- rhombohedral NaMgFe(SO$_{4}$)$_{3}$ (R-3, rhombohedral): r2SCAN+U volume 12.8 Å³ per atom
- pilsenite (Bi$_{4}$Te$_{3}$), pressure: 1.5 GPa: HSE06+D3(BJ) volume 31.6 Å³ per atom [observed: Bi4Te3 (R-3m) at ambient pressure: volume = 34.22 Å³/atom (diffraction)]
- tetragonal Ba$_{5}$Zn$_{4}$Ga (P4/mmm, tetragonal): GGA-PBEsol volume 31.8 Å³ per atom
- triclinic CuHg$_{2}$InTeS$_{3}$ (P1, triclinic): HISS+SOC volume 25.1 Å³ per atom
- Ti$_{3}$ZnC$_{2}$ MAX phase: r²SCAN volume 12.6 Å³ per atom
- rhombohedral Ag$_{2}$PbSe$_{2}$O$_{8}$ (R-3m, rhombohedral): r²SCAN volume 13.9 Å³ per atom
- cubic YbP (ytterbium phosphide) (Fm-3m, cubic): BEEF-vdW volume 22.8 Å³ per atom [observed: volume = 21.39 Å³/atom (diffraction)]
- monoclinic PrDyCrN$_{4}$ (P2$_{1}$/m, monoclinic): r²SCAN volume 14.1 Å³ per atom
- Cu6SiGe (Pmm2), 1 + 1 superlattice: r²SCAN volume 12.0 Å³ per atom
- cubic Ta$_{3}$Ru (Pm-3n, cubic): OFR2 volume 16.7 Å³ per atom
- orthorhombic ScInGa$_{2}$S$_{6}$ (Imm2, orthorhombic): GGA-PBEsol volume 21.1 Å³ per atom
- cubic Hf$_{3}$Sb (Pm-3n, cubic): PET-MAD-S 1.6 (machine-learned potential) volume 21.3 Å³ per atom